First-principles data

[DFT (PBEsol)] AgNbO₃ [R3̄]: volume per atom = 13.2 Å3/atom [experimental value: AgNbO3 (Pbcm): volume 12.15 Å³/atom (292 K, diffraction)]
[DFT (r2SCAN)] Al3Si [Pm-3m]: volume per atom = 15.3 Å3/atom
[MS1] GeIrPd [P6₃mc]: volume per atom = 14.9 Å3/atom
[DFT (r2SCAN)] Ir₂MnZr₃ [P4/mmm]: volume per atom = 18.1 Å3/atom
[DFT (r2SCAN)] Ag₂Li₇Mg₅Ni₄ [Cm], ε_biax = -1% in the (001) plane: volume per atom = 14.8 Å3/atom
[r2SCAN+rVV10] Al₂MgSb₄Sn [I4̄2m]: volume per atom = 31.6 Å3/atom
[r2SCAN+U] Br₈Ce₂LiNa [P2/m]: volume per atom = 33.7 Å3/atom
[r2SCAN+rVV10] Ba₂Se₄Si [P2₁/m]: volume per atom = 30.0 Å3/atom
[HISS] ordered In₀.₇₅Al₀.₂₅N [R3m]: volume per atom = 13.9 Å3/atom
[MACE-MPA-0 (machine-learned potential)] Ag₄LaZn [Cmmm]: volume per atom = 21.1 Å3/atom
[DFT-LDA] CoGeTi [P6̄2m]: volume per atom = 12.9 Å3/atom
[optPBE-vdW] PbW₃ [Pm3̄n]: volume per atom = 17.8 Å3/atom